Simulation summary

cubic In3S4 [Fd-3m, no. 227] by PET-OMat-S (machine-learned potential) → cell volume per atom 24.9 A^3/atom; vs experiment: volume = 22.02 Å³/atom (diffraction)
trigonal TlCrSnCl6 [P312, no. 149] by r2SCAN+U+rVV10 → cell volume per atom 29.3 A^3/atom
hexagonal GeNb3S6 [P6_322, no. 182] by r2SCAN → cell volume per atom 19.8 A^3/atom; vs experiment: GeNb3S6 (P63/mcm): volume = 19.47 Å³/atom (diffraction)
cubic Hf3Ni8Zn5 [Pm-3m, no. 221] by PBEsol → cell volume per atom 12.9 A^3/atom
LaMg2As2 [C2/m] by PBEsol → cell volume per atom 23.6 A^3/atom
monoclinic RbKS5 [Cm, no. 8], at 4.5 GPa by PBEsol → cell volume per atom 22.9 A^3/atom
monoclinic LiInP2Se6 [C2, no. 5] by r2SCAN+rVV10 → cell volume per atom 24.3 A^3/atom
orthorhombic Sr2CuO3 [Immm, no. 71], +2% uniaxial strain along [001] by HISS → cell volume per atom 14.4 A^3/atom; vs experiment: unstrained Sr2CuO3 (Immm): volume = 14.54 Å³/atom (diffraction)